{"formula": "LaBr3 (P63/m, Z = 2)", "source": "experimental", "unit cell volume": "248.8 Å³, or 31.10 Å³ per atom"}
{"formula": "Pb2SnO4 (tetragonal, P42/mbc, 28 atoms per cell)", "source": "experimental", "unit cell volume": "482 Å³, or 17.21 Å³ per atom"}
{"formula": "Mn2Gd (Cu2Mg type (C15), Fd-3m, Z = 8)", "source": "experimental", "unit cell volume": "461.9 Å³, or 19.25 Å³ per atom"}
{"formula": "SiC (4H, P63mc, Z = 4)", "source": "experimental", "unit cell volume": "82.72 Å³, or 10.34 Å³ per atom"}
{"formula": "NiNb3S6 (ordered 2s-NbS2 superstructure, P6322, 20 atoms per cell, X-ray powder diffraction)", "source": "experimental", "unit cell volume": "341.6 Å³, or 17.08 Å³ per atom"}
{"formula": "Y2In (P63/mmc, Z = 2, powder)", "source": "experimental", "unit cell volume": "168.3 Å³, or 28.05 Å³ per atom"}
{"formula": "SmCrO4 (I41/amd, Z = 4, diffraction)", "source": "experimental", "unit cell volume": "333.1 Å³, or 13.88 Å³ per atom"}
{"formula": "Cs3Bi7Se12 (Cm, Z = 2, 293 K, diffraction)", "source": "experimental", "unit cell volume": "1465 Å³, or 33.29 Å³ per atom"}
{"formula": "Cr2Si2Te6 (layered rhombohedral, R-3, hexagonal axes, 30 atoms per cell, hexagonal setting, powder XRD)", "source": "experimental", "unit cell volume": "821 Å³, or 27.37 Å³ per atom"}
{"formula": "Y2WO6 (P212121, Z = 4, diffraction)", "source": "experimental", "unit cell volume": "467.4 Å³, or 12.98 Å³ per atom"}
{"formula": "C21H19P (P1, Z = 1, 200 K, diffraction)", "source": "experimental", "unit cell volume": "406.5 Å³, or 9.92 Å³ per atom"}
{"formula": "TiMn2 (C14, P63/mmc, 12 atoms per cell)", "source": "experimental", "unit cell volume": "160.6 Å³, or 13.38 Å³ per atom"}